r2SCAN run on NaLiS (space group P4/nmm), at 300 K finished: phonon thermal conductivity = 4.3 W/m-K, isotope-pure lattice thermal conductivity (LTC) = 4.4 W/m-K, polycrystalline lattice thermal conductivity (100 nm grain size) = 3.5 W/m-K, lattice contribution to the thermal diffusivity = 2.0 mm²/s, constant-volume heat capacity = 2.10 MJ/(m³ K), anharmonic phonon linewidth as a percentage of phonon frequency (weighted by heat capacity) = 2.7
r²SCAN+rVV10 run on YSc4AlN6 (space group P3m1) finished: theoretical band gap = 0.46 eV
r2SCAN run on monoclinic MgCu₂Ga₄ (space group #12) finished: Drude plasma energy ħΩ_p = 6.75 eV, RMS Fermi velocity = 9.85 ×10⁵ m/s, interconnect figure of merit ρλ = 11.3 ×10⁻¹⁶ Ω m², lowest plasma frequency ωp = 5.91 eV, maximum Drude plasma frequency = 7.89 eV, resistivity × MFP along the best axis = 8.79 ×10⁻¹⁶ Ω m²
HSE06 run on orthorhombic SiCl₃F (space group #62) finished: theoretical band gap = 7.32 eV
r²SCAN+U run on triclinic Cs₃KPu₂Br₉ (space group #2) finished: per-atom electron population of the occupied Cs(5p) states = 6.0, normalized first moment of the occupied Cs 5p projected density of states about EF = -10.24 eV, per-atom electron population of the occupied K(3p) states = 6.0, normalized first moment of the occupied K 3p projected density of states about EF = -14.86 eV, per-atom electron population of the occupied Pu(6d) states = 1.7, per-atom electron population of the occupied Pu(5f) states = 5.6
PBEsol run on orthorhombic Cr₃Co₆In₂Ga (space group #71) finished: DOS within ~0.4 eV of EF = 1.073 states/eV per atom, spin polarization near EF = 69.81 %, max. Γ phonon freq. (computed cell) = 273.3 1/cm, maximum site-projected spin moment = 1.817 Bohr magnetons, mixing energy relative to CrCo₂In and CrCo₂Ga in the Fm-3m structure = 1.921 meV atom⁻¹
r²SCAN+rVV10 run on monoclinic Rb₂U₂HfTe₆ (space group #12) finished: Hf–Te nearest-neighbor distance = 2.92 Å, U–Te nearest-neighbor distance = 3.14 Å, Rb–Te nearest-neighbor distance = 3.60 Å
GFN1-xTB (tight binding) run on tetragonal InAl₂PAs₂ (space group #119), under uniaxial strain of -3% in the [110] direction finished: cell volume per atom = 23.1 Å^3/atom
PBEsol run on monoclinic In₄SiS₄ (space group #9), under uniaxial strain of -2% in the [010] direction finished: direction-averaged hole mass mh (harmonic mean) = 0.308 m_e, E(ε) − E(0) = 0.721 meV atom⁻¹, uniaxial tensile stress (negative in compression) = -0.377 GPa
r2SCAN run on orthorhombic NaPtPaS₃ (space group #63) finished: mh* along a = 0.57 m_e, mh* along c = 3.8 m_e
vdW-DF3-opt2 run on AgSi2Sb2As (space group Cc) finished: DOS within ~0.4 eV of EF = 0.222 states/eV per atom
r2SCAN run on hexagonal FeHf₂ZrN₅ (space group #194) finished: density ρ = 8.67 g/cm3, energy above the lowest-energy combination of other phases = 202 meV atom⁻¹, E_coh = 6.50 eV per atom, DOS at EF = 0.21 per eV per atom
PBEsol+DMFT run on HfCr2AlC2 (space group P63/mmc) finished: largest lasting magnetic moment of any d shell in the paramagnetic regime = 1.138 Bohr magnetons, maximum instantaneous local moment of a d shell = 2.224 Bohr magnetons, quasiparticle mass enhancement 1/Z = 2.329
r²SCAN+rVV10 with HSE06 band edges run on hexagonal MoTe₂ (molybdenum ditelluride) (space group #187), I-on-Te substitution, Wyck. 2h, x/a = 1/3, y/b = 2/3, z/c = 0.08, growth limit with the lowest defect E_f finished: energy of formation for net charge +1 with the electron chemical potential at the VBM = 0.91 eV, energy of formation for net charge 0 with the electron chemical potential at the VBM = 1.95 eV, energy of formation for net charge -1 with the electron chemical potential at the VBM = 3.19 eV
DSH run on tetragonal PbPtO₄ (space group #109) finished: theoretical lowest direct bandgap = 2.607 eV
r2SCAN run on tetragonal Ca₂CoAuN (space group #123) finished: principal EFG component Vzz at the Ca site = -4.41 ×10²¹ V/m², calcium electric field gradient (EFG) asymmetry parameter = 0.10, absolute value of the nuclear quadrupole coupling constant of calcium = 4.35 MHz, max. NQR freq. (Ca) = 0.931 MHz, cobalt electric field gradient (EFG) asymmetry parameter = 0.00
r2SCAN run on rhombohedral Rh₃Cu₅ (space group #166) finished: incompressibility = 196 GPa
r2SCAN run on monoclinic RbSmP₄O₁₂ (space group #15) finished: average vibrational frequency of the rubidium atoms = 73 1/cm, average vibrational frequency of the samarium atoms = 139 1/cm, average vibrational frequency of the phosphorus atoms = 641 1/cm, average vibrational frequency of the oxygen atoms = 525 1/cm
SG4 run on monoclinic Ga₃AlPN₃ (space group #6) finished: cell volume per atom = 13.0 Å^3/atom
r2SCAN run on monoclinic Li₂P₂Se₆ (space group #12) finished: principal EFG component Vzz at the Li site = 0.147 ×10²¹ V/m², lithium electric field gradient (EFG) asymmetry parameter = 0.20, absolute value of the nuclear quadrupole coupling constant of lithium = 0.142 MHz, max. NQR freq. (Li) = 0.072 MHz, principal EFG component Vzz at the P site = -3.27 ×10²¹ V/m², phosphorus electric field gradient (EFG) asymmetry parameter = 0.64
HSE06 with spin–orbit coupling run on monoclinic CdP₄ (cadmium tetraphosphide) (space group #14), mobile holes (h⁺) finished: Seebeck coefficient (1e+18 cm⁻³ doping, 600 K) = 491 μV K⁻¹, Seebeck coefficient (1e+19 cm⁻³ doping, 600 K) = 304 μV K⁻¹, Seebeck coefficient (1e+20 cm⁻³ doping, 600 K) = 172 μV K⁻¹, Seebeck coefficient (1e+21 cm⁻³ doping, 600 K) = 67 μV K⁻¹
r2SCAN run on orthorhombic RbTi₃NbO₉ (space group #31) finished: electron density-of-states effective mass = 2.9 m_e, NC (300 K) = 1.3e+20 cm^-3, energy offset of the second conduction band from the first = 0.00 eV, effective hole mass = 8.8 m_e, m*_DOS,h = 11 m_e, valence band effective density of states Nv at 300 K = 9e+20 cm^-3
r²SCAN+rVV10 run on hexagonal K₃Te₂S (space group #189) finished: principal EFG component Vzz at the Te site = 86.9 ×10²¹ V/m², tellurium electric field gradient (EFG) asymmetry parameter = 0.00, principal EFG component Vzz at the S site = 28.8 ×10²¹ V/m², sulfur electric field gradient (EFG) asymmetry parameter = 0.00, absolute value of the nuclear quadrupole coupling constant of sulfur = 48.3 MHz, max. NQR freq. (S) = 24.2 MHz
r2SCAN run on cubic MnRhPdZn (space group #216) finished: shear elastic modulus = 67.0 GPa, modulus of elasticity in tension = 177 GPa, Poisson's ratio ν = 0.32, density ρ = 9.80 g/cm3, bulk modulus B = 168 GPa, elastic anisotropy (universal index) = 1.2
r²SCAN with HSE06 band edges run on monoclinic NdEr₃S₆ (space group #11), interstitial H, optimal growth conditions for forming the defect finished: energy of formation for net charge +1 with the electron chemical potential at the VBM = 0.21 eV, energy of formation for net charge -1 with the electron chemical potential at the VBM = 3.05 eV
r²SCAN+rVV10 run on K-form P₄N₄Cl₈ finished: hole effective mass in the ab plane = 20 m_e, mh* along c = 35 m_e
r2SCAN run on tetragonal Fe₂PtPdNi₂ (space group #123) finished: incompressibility = 200 GPa
r²SCAN+rVV10 run on cubic CoCu₄In (space group #216) (remark: doubtful: the average over energy may be far from the value at the Fermi level itself, and can even change the other way) finished: DOS within ~0.2 eV of EF = 0.984 states/eV per atom
r2SCAN run on tetragonal YCu₄Ge₂ (space group #136) finished: ε2 at 0.5 eV excluding the intraband (Drude) term = 65, ε2 at 0.75 eV excluding the intraband (Drude) term = 50, ε2 at 1 eV excluding the intraband (Drude) term = 35, ε2 at 1.25 eV excluding the intraband (Drude) term = 30, ε2 at 1.5 eV excluding the intraband (Drude) term = 23, ε2 at 2 eV excluding the intraband (Drude) term = 16
AM05 run on hexagonal AgBr (silver(I) bromide) (space group #186), external pressure of 3 GPa finished: theoretical band gap = 0.93 eV [experimental value: AgBr (Fm-3m) at ambient pressure: band gap = 2.5 eV (powder, UV-vis diffuse reflectance)]
HSE12s run on HfTe (space group I41md), +2.25% shear strain between [110] and [001] finished: E(ε) − E(0) = 1.676 meV atom⁻¹, tangential stress = 1.171 GPa
HSE06 run on orthorhombic BaZn₂Bi₂ (space group #69) finished: theoretical band gap = 0.00 eV